First-principles data

Crystal  Space group  System  expt.  Method  Atomic volume [A^3/atom]
MoTaZr₂C₄  #12  -3% equibiaxial strain in (100)  -  PET-OMat-S (machine-learned potential)  11.3
Sr₄As₂O  #139  -  -  r2SCAN  27.5
PoTe₂  #164  -  -  r²SCAN+rVV10  35.4
Bi₂SrO₄Cl  #123  -  -  r²SCAN+rVV10  17.6
stishovite (silicon dioxide)  #136  under 8 GPa  SiO2 (P42/mnm) at ambient pressure: volume = 7.75 Å³/atom (diffraction)  rigid-ion Morse (force field)  8.1
NaAlGe  P4/nmm  -  volume = 21.46 Å³/atom (diffraction)  PET-OMat-S (machine-learned potential)  21.8
Li7Co3O10  C2/m  -  -  r²SCAN+U  8.0
Co₃La₂  #164  -  Co3La2 (Cmce): volume = 19.59 Å³/atom (diffraction)  r2SCAN  23.4